| composition | cell volume [Å³], experimental |
|---|---|
| Ba3Ta2CdO9 (P-3m1, Z = 1, powder XRD) | 216.2 |
| LaY2Ni9 (3R, PuNi3 type, R-3m, hexagonal axes, 36 atoms per cell, XRD refinement) | 534.3 |
| V5O9 (P-1, 28 atoms per cell, diffraction) | 282.5 |
| Cs2TeOF4 (Cmcm, Z = 4, diffraction) | 702.9 |
| NiMoP8 (P-31c, 20 atoms per cell, diffraction) | 292.7 |
| CdP2H6O7 (P-1, Z = 2, diffraction) | 335.1 |
| AmP (NaCl type, Fm-3m, 8 atoms per cell) | 186.3 |
| CuC4O2N2H6Cl2 (Pc, Z = 2, 100 K, diffraction) | 372.4 |
| SbI3 (rhombohedral, R-3, hexagonal axes, Z = 6, 300 K, hexagonal setting, synchrotron powder XRD) | 1023 |
| SmRu4B4 (I41/acd, Z = 8, X-ray diffraction) | 845.1 |
| C3H5O5N3 (P41, 64 atoms per cell, diffraction) | 651.9 |
| AgHg2PO4 (Pbam, 32 atoms per cell, diffraction) | 490.5 |
| UCo3B2 (P6/mmm, Z = 1, diffraction) | 65.35 |
| HoCu4Ag (AuBe5 type, F-43m, 24 atoms per cell, powder, X-ray diffraction) | 358.1 |
| Ba3AlHO4 (Pnma, Z = 4, 293 K, diffraction) | 619.3 |
| Fe2Ge3 (P-4c2, 20 atoms per cell, single crystal, 298 K, single-crystal X-ray diffraction) | 280.7 |